When RaYb2Mn2O7 (space group I4/mmm, tetragonal) is calculated with r²SCAN+U, the net magnetic moment μ is 0.00 Bohr magnetons per atom.
When Y2Cu(SO4)2(TeO3)2 (space group P-1, triclinic) is calculated with r2SCAN, the net magnetic moment μ is 0.00 Bohr magnetons per atom.
When ZrFeGa5 (space group P4/mmm, tetragonal) is calculated with r2SCAN, the net magnetic moment μ is 0.00 Bohr magnetons per atom.
We ran r²SCAN+rVV10 on AgGeSb2 (space group R-3m) and found that its net magnetic moment μ is 0.00 Bohr magnetons per atom.
When CrNb4S8 (space group P6_3/mmc, hexagonal) is calculated with r2SCAN, the net magnetic moment μ is 0.00 Bohr magnetons per atom.
We ran r2SCAN on TlNpVO6 (space group C2, monoclinic) and found that its net magnetic moment μ is 0.11 Bohr magnetons per atom.
When TlAlIrO6 (space group P-31c, trigonal) is calculated with r2SCAN, the net magnetic moment μ is 0.00 Bohr magnetons per atom.
We ran r2SCAN on PdPt3Se4 (space group P4_2/m, tetragonal) and found that its net magnetic moment μ is 0.00 Bohr magnetons per atom.
We ran r2SCAN on Hf3Co2Pd2As4 (space group Pm, monoclinic) and found that its net magnetic moment μ is 0.14 Bohr magnetons per atom.
When Ni16O31F (space group P3m1, trigonal) is calculated with r2SCAN (remark: the magnetic order is undecided), the net magnetic moment μ is 0.02 Bohr magnetons per atom.
When Hg3MoO6 (space group Ia-3, cubic) is calculated with r²SCAN+U, the net magnetic moment μ is 0.00 Bohr magnetons per atom.
We ran r2SCAN on ReCoCu2AuGe (space group I4/mmm, tetragonal) and found that its net magnetic moment μ is 0.00 Bohr magnetons per atom.
When ZrCr2 (space group Fd-3m) (on the lattice of NbCr2) is calculated with PBEsol, the net magnetic moment μ is 0.00 Bohr magnetons per atom.
When Ca4MgPb3 (space group Im-3m) is calculated with r2SCAN, the net magnetic moment μ is 0.00 Bohr magnetons per atom.
We ran r2SCAN on K2Cr3S6 (space group C2/m) and found that its net magnetic moment μ is 0.73 Bohr magnetons per atom.
When Ba5InGa2 (space group I4/mcm, tetragonal) is calculated with r2SCAN, the net magnetic moment μ is 0.09 Bohr magnetons per atom.
We ran r2SCAN on iridium(IV) fluoride (space group Fdd2, orthorhombic) (biaxially strained by +1% in the (100) plane, cell otherwise fixed) and found that its net magnetic moment μ is 0.20 Bohr magnetons per atom.
When UCu2Si2 (space group P4/nmm, tetragonal) (+3% (100) biaxial strain) is calculated with PBEsol, the net magnetic moment μ is 0.45 Bohr magnetons per atom. As measured, UCu2Si2 (I4/mmm) has a net moment of 0.35 μB/atom (at 2 K, by magnetisation measurements, on a single crystal).
When Sc3CNCl2 (space group R3m, rhombohedral) is calculated with r²SCAN+rVV10, the net magnetic moment μ is 0.00 Bohr magnetons per atom.
When Sr2Te5F2 (space group Cmcm, orthorhombic) is calculated with rev-vdW-DF2, the net magnetic moment μ is 0.00 Bohr magnetons per atom.
We ran r²SCAN+rVV10 on LiNpBr6 (space group R-3, rhombohedral) and found that its net magnetic moment μ is 0.00 Bohr magnetons per atom.
We ran r²SCAN+U on ZnMnO3 (space group C2/m, monoclinic) and found that its net magnetic moment μ is 0.00 Bohr magnetons per atom.
When Ni6TiO8 (space group Fm-3m) is calculated with r²SCAN+U, the net magnetic moment μ is 0.00 Bohr magnetons per atom.
We ran r²SCAN+U on Li2CaNpBr8 (space group P-1) and found that its net magnetic moment μ is 0.25 Bohr magnetons per atom.